Computed values

When orthorhombic Ti3Nd2BaO10 (Cmcm, No. 63) is calculated with r2SCAN, the DOS effective mass md* of the conduction band is 1.3 m0, the effective DOS Nc (T = 300 K) is 3.5e+19 per cm³, the energy of the next conduction band above the lowest one is 0.36 eV, the effective hole mass is 1.8 m0, the density of states effective mass of holes is 3.2 m0 and the 300 K effective density of valence-band states NV is 1.4e+20 per cm³.
When FeSc2AlO6 (P-6m2) is calculated with HSE06, the theoretical smallest direct gap is 3.21 eV, the D_calc is 4.14 g/cc and the energy relative to competing phases is 28 meV/atom.
When NiAs-type MgS (P63/mmc, No. 194) (ion: Mn2+) is calculated with a hybrid's calculation of manganese's light (HSE06 ΔSCF on r2SCAN+U's structure, scaled to measurement), the photon energy of Mn(II) emission is 1.77 eV.
We ran r2SCAN+rVV10 with independent particles and HSE06's gap on monoclinic CsTeSe3 (P21/c, No. 14) and found that its difference in optical absorption threshold between polarizations is 0.30 eV, its electronic contribution to the relative permittivity at the independent-particle level is 8.75, its maximum theoretical power conversion efficiency (PCE) of a solar absorber layer 500 nm thick is 21.2 % and its linear absorption coefficient at a wavelength of 589 nm is 12.82 per μm.
When YPd2In (P63/mmc) is calculated with r2SCAN, the atomic volume is 20.2 Å³/atom.
When La2Co3 (Cmce) is calculated with r2SCAN, the stiffness matrix element C11 is 117 GPa, the stiffness matrix element C12 is 36.7 GPa, the stiffness matrix element C13 is 50.3 GPa, the stiffness matrix element C22 is 90.4 GPa, the stiffness matrix element C23 is 46.1 GPa and the stiffness matrix element C33 is 105 GPa.
We ran r2SCAN+rVV10 on orthorhombic AgKS (Pnma, No. 62) and found that its bulk modulus K is 17 GPa.
We ran HSE06+D3(BJ) on triclinic AgCN4H4 (P-1, No. 2) and found that its theoretical width of the largest electronic gap close to EF is 4.083 eV and its theoretical energy gap between occupied and unoccupied states is 4.083 eV.